Simulation summary

We ran r2SCAN+rVV10 on Ta3WTe2S6 [No. 44] and found that its mean Bader effective charge Q_B of Ta is 1.63 e, its mean Bader effective charge Q_B of W is 1.46 e, its mean Bader effective charge Q_B of Te is -0.40 e and its mean Bader effective charge Q_B of S is -0.92 e.
When ordered AlSb0.25As0.75 [No. 215] is calculated with HSEsol, the calculated band-gap energy is 1.30 eV.
When iron tetrafluoride (FeF4) [No. 43] is calculated with r2SCAN+U, the bulk modulus B_0 is 33 GPa.
When holes in ScVO4 [P2/c] is calculated with HSE06 with spin–orbit coupling, the S at carrier concentration 1e+18 cm⁻³ and T = 900 K is 771 uV/K, the S at carrier concentration 1e+19 cm⁻³ and T = 900 K is 573 uV/K, the S at carrier concentration 1e+20 cm⁻³ and T = 900 K is 376 uV/K and the S at carrier concentration 1e+21 cm⁻³ and T = 900 K is 192 uV/K.
We ran Stillinger-Weber (force field) on ordered Cd0.8Hg0.2S0.8Te0.2 [No. 44] (+1% biaxial strain in the (001) plane) (remark: without LO-TO splitting) and found that its highest Γ-point phonon frequency is 374 cm^-1.
We ran PET-MAD-S 1.6 (machine-learned potential) on cesium lead bromide (CsPbBr3) [No. 63] and found that its bulk modulus B_0 is 17 GPa. Measurements on CsPbBr3 (orthorhombic perovskite, Pnma) find a bulk modulus of 17.5 GPa (300 K, high-pressure synchrotron powder XRD).
When MnAlCr4S8 [No. 216] is calculated with r²SCAN (remark: without LO-TO splitting), the highest Γ-point phonon frequency is 389 cm^-1.
When YFeCo3B [No. 191] is calculated with r²SCAN (remark: metallic, and in good metals electrons carry most of the heat), the electronic contribution to the thermal conductivity (WF law, PBEsol, 300 K) is 5.2 W/(m·K), the bulk modulus divided by modulus of rigidity is 3.54, the speed of longitudinal sound waves is 5.52 km s⁻¹, the v_t is 2.50 km s⁻¹, the mean sound velocity v_m is 2.82 km s⁻¹, the characteristic Debye temperature Θ is 361 K and the minimum lattice contribution to the thermal conductivity is 1.1 W/(m·K).
We ran r2SCAN+rVV10 on the (11-20) surface of SiPF7 [R3m] and found that its surface energy γ is 0.07 J/m².
We ran r2SCAN with HSE06 band edges on a Fe_i center in α-silicon nitride (remark: further charges may be stable) and found that its zero-phonon line energy E_ZPL for capture of an electron by the defect with charge +2 is 4.35 eV, its lattice relaxation energy for electron capture by the +2 charge state is 0.64 eV, its average phonon energy for electron capture in charge state +2 is 76 meV, its classical activation energy for non-radiative electron capture by a centre of charge +2 is 5.34 eV, its vertical emission energy for radiative electron capture by the +2 state is 3.71 eV and its emission FWHM at room temperature for electron capture in charge state +2 is 0.55 eV.
When Ni2PtCu [I4/mmm] is calculated with r²SCAN, the real relative permittivity (n² − k²) at 633 nm is -14 and the dielectric loss factor ε″ at 633 nm wavelength is 21.
When Sc4SnTe3 [Pm-3m] (on the lattice of Sc4GeTe3) is calculated with PBEsol, the ν (Hill average) is 0.297, the longitudinal sound velocity v_l (polycrystalline) is 4.776 km s⁻¹, the shear sound speed (polycrystalline) is 2.564 km s⁻¹ and the Debye temperature (elastic) is 298.0 K.
We ran r2SCAN+U+rVV10 shifted to the HSE06 gap on Cs4MnSbCl12 [No. 123] and found that its calculated absorption onset relative to the band gap is 0.12 eV, its absorption threshold for vertical transitions at α = 10 μm⁻¹ is 2.36 eV, its direct-transition absorption coefficient α(589 nm) is 0.66 per μm and its ideal PCE at 0.5 μm absorber thickness (direct transitions only) is 15.4 %.
We ran r2SCAN+rVV10 on BaZn2SnBi [No. 129] and found that its intraband plasma frequency is 4.54 eV, its root-mean-square Fermi velocity is 9.57 ×10⁵ m/s, its product of resistivity and mean free path is 25.9 ×10⁻¹⁶ Ω m², its ω_p,min is 1.36 eV, its max. plasma freq. is 5.48 eV and its ρλ product along the best axis is 18.2 ×10⁻¹⁶ Ω m².
When mobile holes (h⁺) in AsSeI [No. 14] is calculated with r2SCAN with spin–orbit coupling, the S at carrier concentration 1e+18 cm⁻³ and T = 900 K is 751 uV/K, the S at carrier concentration 1e+19 cm⁻³ and T = 900 K is 554 uV/K, the S at carrier concentration 1e+20 cm⁻³ and T = 900 K is 356 uV/K and the S at carrier concentration 1e+21 cm⁻³ and T = 900 K is 160 uV/K.
We ran r²SCAN on Eu3TcO6 [No. 148] and found that its number of 5d electrons per europium atom in filled states is 1.1, its barycentre of the filled part of the Eu 5d band referenced to the Fermi energy is -4.32 eV, its number of 4f electrons per europium atom in filled states is 6.5, its barycentre of the filled part of the Eu 4f band referenced to the Fermi energy is -0.91 eV, its number of 4d electrons per technetium atom in filled states is 4.7 and its barycentre of the filled part of the Tc 4d band referenced to the Fermi energy is -4.06 eV.
We ran r2SCAN+rVV10 on W3BS8 [No. 26] and found that its bulk modulus B_0 is 35 GPa.
When Y4TiSi2O9F6 [No. 63] is calculated with r²SCAN, the heat of formation is -3.85 eV atom⁻¹.
When CoPdPt2 [No. 166] is calculated with r²SCAN, the number of 3d electrons per cobalt atom in filled states is 7.6, the barycentre of the filled part of the Co 3d band referenced to the Fermi energy is -2.69 eV, the number of 4d electrons per palladium atom in filled states is 9.3, the barycentre of the filled part of the Pd 4d band referenced to the Fermi energy is -2.54 eV, the number of 5d electrons per platinum atom in filled states is 9.0 and the barycentre of the filled part of the Pt 5d band referenced to the Fermi energy is -3.63 eV.
When the (100) face of V5Al2 [No. 12] (13.7 Å film) is calculated with HSE06, the density of states within about 0.2 eV of the Fermi energy is 0.584 states/eV per atom.
We ran r2SCAN+rVV10 on Ca2AsI(0001) [R-3m] grown on CdSe(0001)A [P63mc] and found that its work of separation (WoS) is 0.75 J/m², its minimum distance across the interface d_min is 2.82 Å and its interfacial dipole shift is -0.15 eV.
When ZrCo12B6 [No. 166] is calculated with r2SCAN with spin–orbit coupling, the spin-only saturation magnetization μ₀M_s is 0.60 T.
When MgAu5Ga [P4/mmm] is calculated with r²SCAN, the σ_abs/V for a small spherical nanoparticle in water at λ = 400–700 nm is 25 μm²/μm³ and the σ_abs/V for a small spherical nanoparticle in water at λ = 700–1350 nm is 1.9 μm²/μm³.
When Ce4C2IBr4 [No. 12] is calculated with r2SCAN+rVV10, the density of states at the Fermi level with spin-orbit coupling is 0.16 per eV per atom.